Computed values

Q: What does DFT (r2SCAN) give for Hf2RhIn in P4/mmm?
A: The formation energy relative to the convex hull is 104 meV per atom, the cohesive energy per atom is 5.66 eV per atom, the density of states at the Fermi energy is 0.67 per eV per atom, the band-structure Sommerfeld coefficient γ_band is 6.32 mJ/(mol K²), the mass density is 12.35 g/cm³ and the heat of formation with spin-orbit effects included is -0.522 eV per atom.

Task: estimate the PBEsol+DMFT result for Na₂IrNi in No. 160.
Answer: Sommerfeld parameter γ 36.688 mJ/(mol K²)

Q: What does PBEsol+DMFT give for MnCo3 in P63/mmc (+1% biaxial strain in the (0001) plane)?
A: The Sommerfeld parameter γ is 35.372 mJ/(mol K²).

Task: estimate the Eliashberg theory (on r2SCAN's linear response, with PBEsol's spin-orbit correction) result for tetragonal PdBi₂.
Answer: Sommerfeld coefficient γ (r2SCAN, SOC-corrected where applicable) 10.01 mJ/(mol K²), anisotropic Eliashberg Tc (r2SCAN, with any spin-orbit correction) 6.7 K, electron-phonon coupling parameter λel-ph 1.69, superconducting transition temperature from isotropic Eliashberg theory 6.5 K, relative spread of the superconducting gap over the Fermi surface (r2SCAN, with any SOC correction) 27 % and London magnetic penetration depth of the defect-free crystal (r2SCAN plus any SOC correction) 67 nm
In experiments on PdBi2 (I4/mmm), the Sommerfeld coefficient is 7.38 mJ/(mol K²) (at a low temperature, by relaxation calorimetry, on a single crystal) and the superconducting temperature is 5 K (β, single crystal, electrical resistivity). In experiments on PdBi2 (alpha, monoclinic centrosymmetric, C2/m), the electron–phonon coupling constant is 0.54 (single crystal, by McMillan's formula, heat capacity with McMillan analysis).

Q: What does DFT (r2SCAN) give for CaAg₂Ge₂ in No. 139?
A: The equilibrium volume at 300 K is 20.73 A^3/atom, the crystal density (300 K) is 6.43 g/cm³, the bulk modulus K0 in the static approximation is 73 GPa, the bulk modulus K at T = 0 K is 71 GPa, the bulk modulus K at T = 300 K is 68 GPa and the isobaric heat capacity at 300 K is 125.5 J/(mol K).
In experiments on it, the volume is 20.49 Å³/atom (diffraction).

Task: estimate the DFT (r2SCAN) result for Sm2MgGe2 in P4/mbm.
Answer: molar heat capacity at constant volume at 50 K 42.0 J/(mol K), molar heat capacity at constant volume at 100 K 87.5 J/(mol K), molar heat capacity at constant volume at 200 K 113.0 J/(mol K), molar heat capacity at constant volume at 298 K 119.5 J/(mol K), molar heat capacity at constant volume at 600 K 123.5 J/(mol K) and molar heat capacity at constant volume at 1000 K 124.0 J/(mol K)

Q: What does DFT (r2SCAN) give for FeRh₅Zn₂B₂ in No. 127?
A: The formation energy relative to the convex hull is 66 meV per atom, the cohesive energy per atom is 5.09 eV per atom, the density of states at the Fermi energy is 0.26 per eV per atom, the band-structure Sommerfeld coefficient γ_band is 6.1 mJ/(mol K²) and the mass density is 9.77 g/cm³.

Q: What does DFT (r2SCAN) give for BaNiGa6 in P4/mmm?
A: The formation energy relative to the convex hull is 44 meV per atom, the cohesive energy per atom is 3.38 eV per atom, the density of states at the Fermi energy is 0.26 per eV per atom, the band-structure Sommerfeld coefficient γ_band is 4.88 mJ/(mol K²) and the mass density is 6.66 g/cm³.